DFT results

r²SCAN+D3(BJ) run on HfZrPtSe6 (#156) finished: average volume per atom = 24.0 Å^3/atom
r²SCAN+rVV10 run on Li3Pb2Br7 (#36) finished: average volume per atom = 28.4 Å^3/atom
r²SCAN run on CaAgZnSi2 (I-4m2) finished: average volume per atom = 18.4 Å^3/atom
HSE06 run on wurtzite BAs (P63mc) finished: average volume per atom = 13.6 Å^3/atom; vs experiment: BAs (F-43m): volume 13.63 Å³/atom (diffraction)
SevenNet-l3i5 (machine-learned potential) run on YSc4GaN6 (#10), uniaxial strain ε = +3% along [100] finished: average volume per atom = 12.0 Å^3/atom
WC run on MgZr3C (#221) finished: average volume per atom = 19.0 Å^3/atom
r²SCAN+U run on CoGaAlO4 (#91) finished: average volume per atom = 9.9 Å^3/atom
r²SCAN+rVV10 run on K4VS4 (#137) finished: average volume per atom = 28.5 Å^3/atom
r²SCAN+rVV10 run on GaAl2P3 (#160) finished: average volume per atom = 20.3 Å^3/atom
HSE06 run on AgPd2Sn (P4mm) finished: average volume per atom = 17.5 Å^3/atom
SG4 run on hexagonal zinc metatitanate, under biaxial strain of -1.2% in the (0001) plane finished: average volume per atom = 10.1 Å^3/atom
r²SCAN run on Ni3V2O8 (Cmce) finished: average volume per atom = 10.5 Å^3/atom; vs experiment: volume 10.70 Å³/atom (diffraction)
r²SCAN run on TaAgNi2 (#139) finished: average volume per atom = 13.6 Å^3/atom
r²SCAN run on Ti3Zn (#223) finished: average volume per atom = 16.0 Å^3/atom
MS2 run on Ga3PAs2 (#156), uniaxial strain ε = +1.5% along [0001] finished: average volume per atom = 22.4 Å^3/atom
r²SCAN run on HfZr4N (C2/c) finished: average volume per atom = 19.9 Å^3/atom
r²SCAN run on AgTiNbO5 (P21/c) finished: average volume per atom = 13.7 Å^3/atom
r²SCAN+U run on nickel orthotitanate (#227) finished: average volume per atom = 10.4 Å^3/atom
r²SCAN+rVV10 run on C18H12N6 (P-1) finished: average volume per atom = 9.4 Å^3/atom
r²SCAN run on Cs3Y3PuO8 (R-3m) finished: average volume per atom = 19.7 Å^3/atom
r²SCAN run on TiCo2Al2 (#139), under 6 GPa pressure (remark: doubtful) finished: average volume per atom = 12.8 Å^3/atom
CAM-B3LYP run on BaSr2NiSi2O8 (#164) finished: average volume per atom = 13.1 Å^3/atom
r²SCAN+D3(BJ) run on zirconium disulfide (#186), uniaxial strain ε = +3% along [11-20] finished: average volume per atom = 23.4 Å^3/atom
r²SCAN+rVV10 run on C6H4N2O2S3 (#14) finished: average volume per atom = 12.4 Å^3/atom; vs experiment: volume 12.87 Å³/atom (100 K, diffraction)